First-principles data

At the PBE level, δ-AuSn shows a lattice parameter a of 4.411 Å and a lattice parameter c of 5.671 Å. When AuSn (P63/mmc) is measured, a = 4.322, c = 5.523 Å (NiAs-type hexagonal, literature experimental structure).
At the r²SCAN level, wurtzite BeS (P63mc) (at 3 GPa) shows a lattice parameter a of 3.403 Å, a lattice parameter c of 5.613 Å, a volumetric mass density of 2.423 g/cm3, a ⟨dNN⟩ of 2.089 Å, a shortest S–neighbor distance in the first coordination shell of 2.089 Å and a first-shell S bond distance (max.) of 2.098 Å. When BeS (ZnS type, F-43m) at ambient pressure is measured, the density is 2.36 g/cm³.
According to r²SCAN, Mg2Hg2Se3Te (R3m) (-1% biaxial strain in the (11-20) plane) has a lattice parameter a of 4.366 Å, a lattice parameter c of 42.12 Å, a volumetric mass density of 5.778 g/cm3, a ⟨dNN⟩ of 2.616 Å, a shortest Se–neighbor distance in the first coordination shell of 2.560 Å and a first-shell Se bond distance (max.) of 2.684 Å.
At the r²SCAN level, tantalum palladium telluride (Ta₂Pd₉Te) (P4/mmm) shows a lattice parameter a of 3.956 Å and a lattice parameter c of 12.22 Å.
According to r²SCAN+D4, barite-type ClKO₄ has a lattice parameter a of 8.725 Å, a cell parameter along the b axis of 5.592 Å and a lattice parameter c of 7.184 Å. Experiment gives ClKO4 (Pnma) a = 8.82 Å (oP24, on the paper's own axes).
At the r²SCAN level, Ru3CoAl4 (I4/mmm) shows a lattice parameter a of 4.163 Å, a lattice parameter c of 11.83 Å, a volumetric mass density of 7.614 g/cm3, a ⟨dNN⟩ of 2.544 Å, a shortest Al–neighbor distance in the first coordination shell of 2.537 Å and a first-shell Al bond distance (max.) of 3.016 Å.
According to r²SCAN, calcium tin sulfide (CaSn₂S₃) (P3̄m1) has a lattice parameter a of 4.095 Å, a lattice parameter c of 10.11 Å, a volumetric mass density of 4.227 g/cm3 and a ⟨dNN⟩ of 2.886 Å.
According to r²SCAN, Ti3O (R32) has a lattice parameter a of 5.137 Å, a lattice parameter c of 28.62 Å, a volumetric mass density of 4.861 g/cm3, a ⟨dNN⟩ of 2.070 Å, a shortest O–neighbor distance in the first coordination shell of 2.069 Å and a first-shell O bond distance (max.) of 2.075 Å.